Calculated properties

[DFT (r2SCAN)] HfZrCN [P4/mmm, No. 123]: formation energy = -1.55 eV atom⁻¹
[DFT (r2SCAN)] Ba4AlSi3 [Amm2]: magnetization M = 0.00 Bohr magnetons per atom
[DFT-PBEsol] cubic BaF2 [Fm-3m], at 4 GPa: minimum optical phonon frequency ω_min at the Γ point (imaginary modes negative) = 211.2 cm-1, direction-averaged lattice contribution to the thermal conductivity at 300 K = 13.94 W m⁻¹ K⁻¹, isotopically pure lattice thermal conductivity κ_pure at 300 K, averaged over x, y and z = 14.01 W m⁻¹ K⁻¹ [experiment: BaF2 (Fm-3m) at ambient pressure: thermal conductivity 11.7 W/(m K)]
[PET-OMAD-S+D3(BJ) (machine-learned potential)] fluorite-type SrCl2 [Fm-3m, No. 225]: aggregate compressional wave velocity V_P = 4.382 km/s, polycrystalline shear wave velocity = 2.214 km/s, Debye characteristic temperature from elastic data = 247.8 K [experiment: longitudinal speed of sound 4.152 km/s (fluorite, 300 K, isotropic Hill average from single-crystal constants, pulse ultrasonic elastic constants), transverse speed of sound 2.168 km/s (fluorite, 300 K, isotropic Hill average from single-crystal constants, pulse ultrasonic elastic constants), Debye temperature 236.7 K (fluorite, single crystal, 298 K, from elastic constants, isotropic Hill average from single-crystal elastic constants, Brillouin scattering)]
[r2SCAN+rVV10] PtBi2 [P-3m1]: atomic volume = 26.5 Å³/atom [experiment: PtBi2 (Pa-3): volume 25.09 Å³/atom (diffraction)]
[DFT (LDA)] B2NAs [P-4m2], +2% biaxial strain in the (001) plane: computed bandgap energy = 0.00 eV
[DFT (r2SCAN)] BaPdN [P42/mmc]: D_calc = 6.79 g/cm3, decomposition energy ΔE_d (compound minus competing phases) = 120 meV per atom, cohesive energy of the solid = 4.18 eV atom⁻¹, total DOS at the Fermi energy = 0.41 per eV per atom
[rev-vdW-DF2] 3R-MoS2, ultrathin sheet, 3-layer-thick film: energy of cleavage = 0.53 J m⁻²